Calculated properties

* rhombohedral Ba2PdZn6Ga (#166): DFT-r2SCAN volume 22 Å³/atom
* orthorhombic NbW3O8 (#69): r2SCAN+U volume 12 Å³/atom
* Sc2SeTe2 (R-3m): DFT (LDA) volume 25 Å³/atom
* Cu2Si0.75Ge0.25Se3 (#9), random substitutional alloy: DFT-r2SCAN volume 21 Å³/atom
* monoclinic In5Ga3N8 (#12): DFT-r2SCAN volume 11 Å³/atom
* trigonal RbNaSn2As2 (#156): r2SCAN+rVV10 volume 30 Å³/atom
* monoclinic CrIr2 (#8): DFT-PBEsol volume 13 Å³/atom
* hexagonal zinc oxide (#186): DFT-HSE06 volume 12 Å³/atom
* AgFeO3 (R-3): r2SCAN+U volume 11 Å³/atom
* monoclinic Rb2RhNp2S6 (#12): r2SCAN+rVV10 volume 27 Å³/atom
* tetragonal VCuAl (#129), under biaxial strain of -1.5% in the (100) plane: BEEF-vdW volume 13 Å³/atom
* rhombohedral Co4NiCu3 (#166), P = 7.5 GPa: PET-OMat-S (machine-learned potential) volume 11 Å³/atom
* orthorhombic Sr2NiGa5Si (#51): DFT-r2SCAN volume 21 Å³/atom
* trigonal Hg2W3MoSe6S2 (#164): r2SCAN+rVV10 volume 21 Å³/atom
* permingeatite (Cu3SbSe4), under biaxial strain of -0.75% in the (110) plane: PET-OMAD-S (machine-learned potential) volume 22 Å³/atom; vs observed: unstrained Cu3SbSe4 (I-42m): volume 22.59 Å³/atom (diffraction)
* Sr2CuPbTe4 (P2/m): DFT-r2SCAN volume 34 Å³/atom
* orthorhombic LiBC7 (#62): DFT-r2SCAN volume 9 Å³/atom
* K3LiZn2F9 (P-3m1): DFT-r2SCAN volume 13 Å³/atom
* monoclinic Th2OsSi2 (#12): r2SCAN+rVV10 volume 22 Å³/atom
* monoclinic La3Pt4Ge6 (#11): DFT-r2SCAN volume 20 Å³/atom
* monoclinic Ra2GeO4 (#12): DFT-r2SCAN volume 18 Å³/atom
* trigonal MgCdHg2Se4 (#156): MACE-MPA-0 (machine-learned potential) volume 30 Å³/atom
* hexagonal beryllium nitride, under biaxial strain of +2.4% in the (0001) plane: TM volume 7 Å³/atom; vs observed: unstrained Be3N2 (Ia-3): volume 6.75 Å³/atom (diffraction)
* monoclinic KTlPbSe2 (#12): r2SCAN+rVV10 volume 33 Å³/atom
* tetragonal dimanganese phosphide (#140): DFT-r2SCAN volume 11 Å³/atom; vs observed: Mn2P (P-62m): volume 12.26 Å³/atom (diffraction)
* orthorhombic AuSnSb2 (#65), P = 2 GPa: DFT (LDA) volume 24 Å³/atom
* cubic KPaO3 (#221): DFT-r2SCAN volume 17 Å³/atom
* orthorhombic GaAlAsSb (#25), P = 1.5 GPa: DFT (LDA) volume 25 Å³/atom
* ScIrCoAl (I-4m2): DFT-r2SCAN volume 14 Å³/atom
* trigonal HfZr2S4Se2 (#164): r2SCAN+D3(BJ) volume 23 Å³/atom
* orthorhombic Na2RuONBr5 (#62): r2SCAN+rVV10 volume 26 Å³/atom
* hexagonal Ta4Nb3 (#191), under biaxial strain of -1.2% in the (0001) plane: DFT-HSE06 volume 18 Å³/atom